First-principles data

Q: What does HSEsol give for LiCu2AsS4 (I-4)?
A: The calculated min. direct gap is 1.91 eV, the calculated SOC-corrected band gap is 1.66 eV, the calculated density is 3.85 g/cm3 and the ΔE vs. competing phases is 18 meV per atom.

Task: estimate the HSE06 hybrid DFT result for Tl2MoI2Cl4 (C2/m).
Answer: calculated band gap 0.95 eV

Task: estimate the r2SCAN meta-GGA result for MgRuIr6 (P4/mmm).
Answer: product of resistivity and electron mean free path along the least favourable axis 14.1 ×10⁻¹⁶ Ω m²

Task: estimate the r2SCAN meta-GGA result for TaPd4Zn5 (P4/mmm).
Answer: minimum Pd–Zn interatomic distance 2.62 Å and minimum Ta–Zn interatomic distance 2.80 Å

Q: What does r²SCAN+U give for Na2PbNpI8 (P2/m)?
A: The I 5p electron count per atom (filled states) is 5.3 and the mean energy of the filled iodine 5p states measured from the valence band edge is -1.65 eV.

Q: What does PBEsol+SOC give for Co2Fe (C2/c) (ε_[010] = +2.4%, uniaxial)?
A: The net magnetization is 1.86 Bohr magnetons per atom.

Q: What does Boltzmann equation in r²SCAN+rVV10 give for CaMgP2Se6 (R3)?
A: The coherence fraction κ_C/(κ_P + κ_C) at room temperature from r2SCAN BTE calculations is 3.00 %, the κ_L,max/κ_L,min (r2SCAN+vdW, 300 K) is 4.8, the lattice thermal conductivity along the least conductive direction at room temperature (BTE, r2SCAN) is 0.89 W/(m·K), the mean fractional phonon linewidth ⟨Γ/ω⟩ at room temperature from vdW-corrected r²SCAN is 1.7 % and the Tr(κ_L)/3 at room temperature from DFT (r2SCAN) and the Boltzmann transport equation is 3.16 W/(m·K).

Task: estimate the r2SCAN meta-GGA result for AgPdO2 (Pmmm).
Answer: R(450 nm) 21 %, R(550 nm) 24 %, R(633 nm) 34 % and R(650 nm) 36 %

Q: What does HSE06 hybrid DFT give for electrons as charge carriers in cubic perovskite NdAlO3?
A: The max. power factor/τ (T = 300 K) is 5.4 ×10¹⁰ W/(m K² s), the max. power factor/τ (T = 600 K) is 15 ×10¹⁰ W/(m K² s) and the max. power factor/τ (T = 900 K) is 27 ×10¹⁰ W/(m K² s).

Task: estimate the r²SCAN+rVV10 result for C11H8Br2 (P-1).
Answer: minimum C–H interatomic distance 1.08 Å, shortest C–C distance 1.37 Å and minimum C–Br interatomic distance 1.91 Å

Q: What does r2SCAN meta-GGA give for YIrAl4 (Pmma)?
A: The minimum Ir–Al interatomic distance is 2.37 Å and the minimum Y–Ir interatomic distance is 2.90 Å.

Q: What does r2SCAN meta-GGA give for Mg2Ni2Sn (Immm)?
A: The compression modulus is 90 GPa.

Q: What does r2SCAN meta-GGA give for In3Al2AsSb4 (R3m) ((10-10)-plane biaxial strain: -2%) (remark: without LO-TO splitting)?
A: The top zone-centre optical mode is 363 cm⁻¹.

Q: What does r2SCAN meta-GGA give for Sr2CaPt7B2 (R-3m)?
A: The unscreened free-carrier plasma energy ħω_p is 3.17 eV, the minimum unscreened plasma energy over polarizations is 2.48 eV, the lowest-energy plasmon is 9.78 eV, the −ε_1/ε_2 at 633 nm is 0.51, the percentage of solar radiation absorbed by an opaque slab is 40 % and the visible light transmission (VLT) through a 10 nm film is 31 %.

Q: What does DFT-LDA give for NiAs-type TiAs?
A: The near-Fermi-level density of states (DOS, window half-width ≈ 0.2 eV) is 0.777 states/eV per atom and the mean Fermi speed is 3.114 10⁵ m/s.

Q: What does r2SCAN meta-GGA give for Mn2CoAl3 (P4/mmm)?
A: The avg. Bader vol. (Mn) is 15.7 Å^3, the avg. Bader vol. (Co) is 19.2 Å^3 and the avg. Bader vol. (Al) is 9.1 Å^3.

Task: estimate the HSE06 hybrid DFT result for Si9C7 (P3m1).
Answer: calculated band gap 0.00 eV

Task: estimate the B3LYP result for LuMnO3 (P63cm).
Answer: calculated band gap 2.92 eV
In the lab, LuMnO3 (P63cm) shows a band gap of 1.1 eV (single crystal, onset of optical conductivity).

Q: What does r2SCAN meta-GGA give for TiFe4Si2 (P42/mnm)?
A: The net magnetization is 1.25 Bohr magnetons per atom.

Q: What does r²SCAN + spin-orbit coupling give for electrons in SrCa2BN3 (P4/mmm) (remark: The undoped crystal's own electrons and holes change the coefficient by 10 μV/K or more up to 10¹⁸ per cm³ at 600 K and up to 10¹⁹ at 900 K, and the second set's often at heavier doping and lower temperature too. Those values hang on the gap, and on giving electrons and holes the same relaxation time. r2SCAN usually makes a gap too narrow. HSE06 gives these bands a gap of 0.87 eV)?
A: The max. power factor/τ (T = 300 K) is 2.6 ×10¹⁰ W/(m K² s), the max. power factor/τ (T = 600 K) is 7.0 ×10¹⁰ W/(m K² s) and the max. power factor/τ (T = 900 K) is 12 ×10¹⁰ W/(m K² s).

Task: estimate the r2SCAN meta-GGA result for Os11IrSi12 (P4/mmm).
Answer: formation enthalpy -0.35 eV per atom

Task: estimate the r²SCAN shifted to the HSE06 gap result for CuTh2(PO4)3 (C2/c).
Answer: photon energy at which the direct absorption coefficient reaches 1 μm⁻¹ 5.05 eV, calculated absorption onset energy minus bandgap 0.16 eV, photon energy at which the direct absorption coefficient reaches 10 μm⁻¹ 5.86 eV, linear absorption coefficient (direct transitions, 589 nm) 0.00 per μm and limiting efficiency of a 0.5-micrometre-thick solar cell based on the direct absorption spectrum 0.0 %

Task: estimate the r2SCAN meta-GGA result for Ga2Se2S (Cm).
Answer: formation enthalpy -0.73 eV per atom

Q: What does r2SCAN meta-GGA give for sapphire (Al2O3)?
A: The elastic tensor component C11 is 500 GPa, the elastic tensor component C12 is 163 GPa, the elastic tensor component C13 is 120 GPa, the elastic tensor component C33 is 505 GPa, the elastic tensor component C44 is 150 GPa and the elastic tensor component C14 is 21.7 GPa.
In experiments on it, the C11 is 494 GPa (sapphire, single crystal), the C12 is 162.8 GPa (trigonal (rhombohedral), single crystal), the C13 is 116 GPa (trigonal (rhombohedral), single crystal), the C33 is 498 GPa (trigonal, single crystal, 298 K, adiabatic) and the C44 is 147 GPa (corundum, single crystal, adiabatic).

Q: What does r²SCAN+rVV10 give for Pnnm CrB4(001) on Pbca ZnAs(001) (remark: this method failed a lab check: work of separation)?
A: The work per unit area to separate the interface into two free surfaces is 1.85 J/m^2.

Task: estimate the r2SCAN meta-GGA result for Cu2Se3 (Fdd2).
Answer: unscreened free-carrier plasma energy ħω_p 2.71 eV, minimum unscreened plasma energy over polarizations 1.59 eV, percentage of solar radiation absorbed by an opaque slab 57 %, visible light transmission (VLT) through a 10 nm film 35 % and absorptive part ε_2 of the interband dielectric function averaged from 800 to 2500 nm 14

Q: What does HSE06 hybrid DFT give for the (111) surface of YbPb3 (Pm-3m) (8.3 Å thin film)?
A: The vacuum work function is 3.63 eV.

Q: What does r²SCAN+rVV10 give for C4H5BrN2O (P-1)?
A: The calculated band gap is 4.11 eV.

Q: What does r2SCAN meta-GGA give for Ba3Bi4O12 (Im-3m)?
A: The imaginary part of the interband dielectric function at 3 eV is 2.0 and the imaginary part of the interband dielectric function at 5 eV is 3.7.

Q: What does HSE06 hybrid DFT give for Hg3VS2F6 (C2/m)?
A: The calculated min. direct gap is 3.25 eV and the calculated SOC-corrected band gap is 3.05 eV.

Q: What does r²SCAN+rVV10 give for BaSrAs2 (P-62m)?
A: The electric field gradient V_zz at Ba is -1.89 ×10²¹ V/m², the EFG asymmetry parameter η at the Ba site is 0.35, the magnitude of the Ba quadrupole coupling constant is 10.8 MHz, the max. NQR freq. (Ba) is 5.49 MHz, the electric field gradient V_zz at Sr is -1.95 ×10²¹ V/m² and the EFG asymmetry parameter η at the Sr site is 0.06.

Q: What does r²SCAN + spin-orbit coupling give for LiPaPN (P4/nmm)?
A: The bandgap (r2SCAN, SOC included) is 0.21 eV.